First-principles data

I4/mmm Pa(110) on C2/m Ga2O3(100); r²SCAN+rVV10 (remark: this method failed a lab check: work of separation); work of separation per unit area: 1.81 J/m^2
TaTiPd₂Cu₂Al₂ [P4̄m2, tetragonal]; r²SCAN; density of electronic states g(E) within roughly 0.2 eV on either side of the Fermi level: 0.263 states/eV per atom
intermetallic VIr [Cmcm, orthorhombic]; HSE06; atomic volume: 13 Å3/atom [measured: VIr (P4/mmm): volume 13.79 Å³/atom (diffraction)]
yttrium zinc titanium oxide Y₂ZnTiO₆ [R3, rhombohedral], at 300 K; r²SCAN; phonon frequency at 50% of cumulative κ_lat (grain size 100 nm): 77 cm^-1; phonon frequency at 90% of cumulative κ_lat (grain size 100 nm): 181 cm^-1